keatite (SiO2) (P43212), +3.6% shear strain between [001] and [110] | DD-r2SCANH | calculated smallest direct gap: 10.24 eV; vs measured: unstrained SiO2 (P42/mnm): optical gap 8.75 eV (single crystal, 290 K, optical absorption threshold)
monoclinic Ag2CO3, +2% uniaxial strain along [001], other dimensions held | evGW@r2SCAN | calculated smallest direct gap: 3.692 eV
Ba2Nb2O7 (C2/m, No. 12), at 8 GPa | r2SCAN meta-GGA | calculated smallest direct gap: 3.712 eV
Sc3AlN4 (Cmmm, No. 65), -1.5% biaxial strain in the (001) plane, other dimensions held | HSE06 hybrid DFT | calculated smallest direct gap: 1.200 eV
NaOH (R3m, No. 160) | GW (G0W0@PBE) | calculated smallest direct gap: 6.431 eV
SnGe2SSe5 (Cm, No. 8), +2.4% biaxial strain in the (001) plane | LAK | calculated smallest direct gap: 1.061 eV
In2Ga4AlP7 (Imm2) | GGA-PBEsol | calculated smallest direct gap: 1.256 eV
scheelite-type ScVO4, (001) surface, 10.5 Å film | HISS | calculated smallest direct gap: 4.873 eV; vs measured: bulk ScVO4 (I41/amd): optical gap 3.49 eV (77 K, lowest band of the luminescence excitation spectrum)